First-principles data

Within HSE06, Cd5Mg2Te7 (R3m, no. 160) (-0.8% uniaxial strain along [0001]) is found to have a computed energy gap of 1.88 eV. A hydrogen vacancy in β-KBH4 was studied in r²SCAN with HSE06 band edges, where its (+1/0) thermodynamic transition level above the valence band edge equals 3.25 eV, its (+1/0) thermodynamic transition level below the conduction band edge equals 4.15 eV, its (0/−1) thermodynamic transition level above the valence band edge equals 6.24 eV and its (0/−1) thermodynamic transition level below the conduction band edge equals 1.17 eV. A (101) slab of BaCuSeF (P4/nmm, no. 129) (outermost layer Ba, subsurface CuF, from the bulk band edges) was studied in r²SCAN, where its surface electron affinity χ equals 0.43 eV. Within r²SCAN shifted to the HSE06 gap, SrCu2F8 (I-4, no. 82) is found to have a long-wavelength refractive index of 1.67, a high-frequency dielectric constant of 2.80, a RI at 589 nm of 1.72, a birefringence in the long-wavelength limit of 0.212, a birefringence value (Δn) at λ = 589 nm of 0.240 and a Vd of 20. MnSiO3 clinopyroxene was studied in revPBE, where its volume equals 15.4 A^3/atom. As measured, it has a volume of 11.39 Å³/atom (diffraction). Within HSE06, CsLi2LaI6 (R-3) is found to have a computed minimum direct energy gap of 4.57 eV, a computed band-gap energy (incl. SOC) of 3.97 eV and a computed SOC-corrected minimum direct gap of 4.20 eV. Within r²SCAN + SOC, p-type conduction in KI (Fm-3m, no. 225) is found to have a maximum S²σ/τ at 300 K of 8.8 ×10¹⁰ W/(m K² s), a maximum S²σ/τ at 600 K of 22 ×10¹⁰ W/(m K² s) and a maximum S²σ/τ at 900 K of 34 ×10¹⁰ W/(m K² s). Within r²SCAN with HSE06's shift, glassy S-Ge-Te (20 at.% Ge and 12 at.% Te, balance S) (remark: a learned potential made the glass) is found to have a refractive index at a wavelength of 1550 nm of 2.306.